Computed values

crystal & symmetry & case & functional & mean atomic volume [Å³ per atom] & observed \\
\hline
Sr$_3$Rh$_3$P$_2$ & Pnma & - & r²SCAN & 21.1 & - \\
Nb$_5$N$_2$ & C2/c & - & r²SCAN & 14.3 & - \\
In3NP2 & P3m1 & - & revTPSS & 22.3 & - \\
KBa$_2$Ga$_2$F$_{11}$ & I4/mmm & - & r²SCAN & 16.3 & - \\
Ca$_2$Au & Cmce & uniaxial strain ε = +0.5% along [100] & rMS-RPBEl & 36.1 & - \\
zinc-blende indium monophosphide & F-43m & biaxial ε$_∥$ = -1.5%, (110) plane & Vashishta (force field) & 24.8 & unstrained InP (F-43m): volume 25.27 Å³/atom (diffraction) \\
Gd$_3$NCl$_6$ & P-1 & - & r²SCAN & 24.3 & - \\
Mg$_5$SSe$_4$ & I4/mmm & - & GGA-PBEsol & 19.7 & - \\
WCr$_2$Rh$_9$ & R3m & - & r²SCAN & 13.8 & - \\
Y$_3$Pd$_2$Ag$_2$ & Cmmm & - & r²SCAN & 22.3 & - \\
NaSrRu$_2$O$_8$ & I-4 & - & r²SCAN & 14.1 & - \\
SrMgAg$_2$In$_2$ & P-3m1 & biaxial ε$_∥$ = -0.5%, (0001) plane & PET-OMat-S (machine-learned potential) & 25.4 & - \\